We ran vdW-DF-cx on AgCu2Sb (P-6m2) (on the lattice of InCu2Sb) and found that its electronic density of states near the Fermi level (within about 0.2 eV) is 0.476 states/eV per atom and its Fermi-surface average of vF is 8.121 10⁵ m/s. In experiments on unstrained Ti (P63/mmc), the plasma energy is 2.52 eV (Drude fit by eye to infrared optical constants). We ran DFT (LDA) on Ti (titanium) (Fm-3m, #225) (+1.6% biaxial strain in the (111) plane, other dimensions held) and found that its electronic density of states near the Fermi level (within about 0.2 eV) is 1.738 states/eV per atom, its Fermi-surface average of vF is 3.436 10⁵ m/s, its free-carrier plasma energy averaged over all directions is 5.884 eV, its Drude plasma frequency for light polarized in the basal plane is 5.910 eV, its c-axis unscreened plasma energy is 5.832 eV and its product of resistivity and electron mean free path, averaged over directions is 5.359 10⁻¹⁶ Ω m². We ran DFT-PBEsol on LaIn2 (P63/mmc) (on the lattice of SrIn2) and found that its electronic density of states near the Fermi level (within about 0.2 eV) is 0.689 states/eV per atom, its free-carrier plasma energy averaged over all directions is 3.871 eV, its Drude plasma frequency for light polarized in the basal plane is 3.618 eV, its c-axis unscreened plasma energy is 4.333 eV, its product of resistivity and electron mean free path, averaged over directions is 17.40 10⁻¹⁶ Ω m² and its ρλ perpendicular to the c-axis is 19.98 10⁻¹⁶ Ω m². When Mo3Al (Pm-3m, #221) is calculated with DFT-r2SCAN, the electronic density of states near the Fermi level (within about 0.2 eV) is 0.709 states/eV per atom, the Fermi-surface average of vF is 4.863 10⁵ m/s, the single-crystal elastic constant C11 is 195.5 GPa, the single-crystal elastic constant C12 is 235.8 GPa and the single-crystal elastic constant C44 is 93.07 GPa. When L11 PtCu (R-3m, #166) (+2% biaxial strain in the (0001) plane) is calculated with DFT-r2SCAN (remark: doubtful), the electronic density of states near the Fermi level (within about 0.2 eV) is 0.429 states/eV per atom and the total energy per atom referenced to zero strain is 11.75 meV per atom. When B2 TiRu (+1% biaxial strain in the (110) plane) is calculated with DFT-PBE, the electronic density of states near the Fermi level (within about 0.2 eV) is 0.258 states/eV per atom, the Fermi-surface average of vF is 6.974 10⁵ m/s, the total energy per atom referenced to zero strain is 3.259 meV per atom and the average in-plane stress (tensile positive) is 3.529 GPa. When rock-salt zirconium nitride (Fm-3m, #225) is calculated with MS2, the electronic density of states near the Fermi level (within about 0.2 eV) is 0.324 states/eV per atom and the Fermi-surface average of vF is 10.42 10⁵ m/s. We ran DFT-PBEsol on W4Nb (R-3m, #166) and found that its electronic density of states near the Fermi level (within about 0.2 eV) is 0.391 states/eV per atom, its polycrystalline shear modulus in the Voigt-Reuss-Hill approximation is 135.8 GPa, its VRH Young's modulus is 353.2 GPa, its single-crystal elastic constant C11 is 469.2 GPa, its single-crystal elastic constant C12 is 199.9 GPa and its single-crystal elastic constant C13 is 212.5 GPa. When δ′-NbN (P63/mmc) (+1% biaxial strain in the (0001) plane) is calculated with DFT-PBE, the electronic density of states near the Fermi level (within about 0.2 eV) is 0.210 states/eV per atom, the Fermi-surface average of vF is 4.809 10⁵ m/s, the total energy per atom referenced to zero strain is 4.749 meV per atom and the average in-plane stress (tensile positive) is 6.762 GPa. We ran BLYP on TaMoN2 (P63/mmc, #194) and found that its electronic density of states near the Fermi level (within about 0.2 eV) is 0.291 states/eV per atom. We ran DFT (LDA) on the (111) surface of Al (Fm-3m) (16.2 Å film) and found that its electronic density of states near the Fermi level (within about 0.2 eV) is 0.415 states/eV per atom. We ran LDA+SOC on hexagonal molybdenum phosphide (-0.8% uniaxial strain along [11-20]) and found that its electronic density of states near the Fermi level (within about 0.2 eV) is 0.403 states/eV per atom and its Fermi-surface average of vF is 6.022 10⁵ m/s. When Ti2CuIn (I4/mmm, #139) is calculated with DFT-PBEsol, the electronic density of states near the Fermi level (within about 0.2 eV) is 1.239 states/eV per atom, the Fermi-surface average of vF is 3.401 10⁵ m/s, the free-carrier plasma energy averaged over all directions is 5.263 eV, the Drude plasma frequency for light polarized in the basal plane is 5.749 eV, the c-axis unscreened plasma energy is 4.121 eV and the product of resistivity and electron mean free path, averaged over directions is 6.750 10⁻¹⁶ Ω m². When RuCu (P-6m2, #187) is calculated with WC, the electronic density of states near the Fermi level (within about 0.2 eV) is 1.222 states/eV per atom, the Fermi-surface average of vF is 3.721 10⁵ m/s, the free-carrier plasma energy averaged over all directions is 7.336 eV, the Drude plasma frequency for light polarized in the basal plane is 7.952 eV, the c-axis unscreened plasma energy is 5.913 eV and the product of resistivity and electron mean free path, averaged over directions is 4.600 10⁻¹⁶ Ω m². We ran DFT-r2SCAN on V3HfCN3 (P4mm, #99) and found that its electronic density of states near the Fermi level (within about 0.2 eV) is 0.749 states/eV per atom. We ran DFT-r2SCAN on Pt2Al3 (P-3m1, #164) (+1% uniaxial strain along [0001]) and found that its electronic density of states near the Fermi level (within about 0.2 eV) is 0.162 states/eV per atom, its free-carrier plasma energy averaged over all directions is 5.511 eV, its Drude plasma frequency for light polarized in the basal plane is 6.010 eV, its c-axis unscreened plasma energy is 4.346 eV, its product of resistivity and electron mean free path, averaged over directions is 17.50 10⁻¹⁶ Ω m² and its ρλ perpendicular to the c-axis is 14.70 10⁻¹⁶ Ω m². We ran PBE+SOC on rock-salt HfN (Fm-3m) and found that its electronic density of states near the Fermi level (within about 0.2 eV) is 0.306 states/eV per atom and its Fermi-surface average of vF is 10.62 10⁵ m/s. We ran DFT-PBE on Sc2BC2 (I4/mmm, #139) and found that its electronic density of states near the Fermi level (within about 0.2 eV) is 0.380 states/eV per atom. When CaGe2 (calcium digermanide) (I4/mmm, #139) is calculated with DFT-r2SCAN, the electronic density of states near the Fermi level (within about 0.2 eV) is 0.446 states/eV per atom and the Fermi-surface average of vF is 5.932 10⁵ m/s. We ran DFT-PBEsol on BV2 (P-3m1, #164) (on the lattice of CV2) and found that its electronic density of states near the Fermi level (within about 0.2 eV) is 0.675 states/eV per atom, its Fermi-surface average of vF is 3.412 10⁵ m/s, its free-carrier plasma energy averaged over all directions is 4.694 eV, its Drude plasma frequency for light polarized in the basal plane is 5.205 eV, its c-axis unscreened plasma energy is 3.454 eV and its product of resistivity and electron mean free path, averaged over directions is 8.592 10⁻¹⁶ Ω m². When alpha-tin (Fd-3m, #227) (+1.5% biaxial strain in the (001) plane) is calculated with DFT-PBE, the electronic density of states near the Fermi level (within about 0.2 eV) is 0.098 states/eV per atom, the total energy per atom referenced to zero strain is 2.592 meV per atom and the average in-plane stress (tensile positive) is 0.764 GPa. We ran DFT-PBE on NbTaMo2 (Fm-3m, #225) (on the lattice of NbWMo2) and found that its electronic density of states near the Fermi level (within about 0.2 eV) is 0.585 states/eV per atom and its Fermi-surface average of vF is 8.088 10⁵ m/s. We ran revPBE on WZr2TiSi4 (Pm, #6) and found that its electronic density of states near the Fermi level (within about 0.2 eV) is 0.569 states/eV per atom. When RhCuAl2 (P3m1) is calculated with DFT-PBE (remark: doubtful), the electronic density of states near the Fermi level (within about 0.2 eV) is 0.460 states/eV per atom.